Crystal  Symmetry  Theory  Result  experiment
Ag  No. 139  r²SCAN  V/N 17.4 Å^3/atom  Ag (Fm-3m): volume 17.06 Å³/atom (diffraction)
HfTiN2  P-6m2  GGA-PBEsol  density of states N(E) averaged over approximately EF ± 0.2 eV 0.264 states/eV per atom; average Fermi velocity 5.128 10⁵ m/s; G_VRH 160.8 GPa; Young's modulus (Voigt–Reuss–Hill average) 404.9 GPa; elastic stiffness constant C11 544.7 GPa; elastic stiffness constant C12 155.9 GPa  -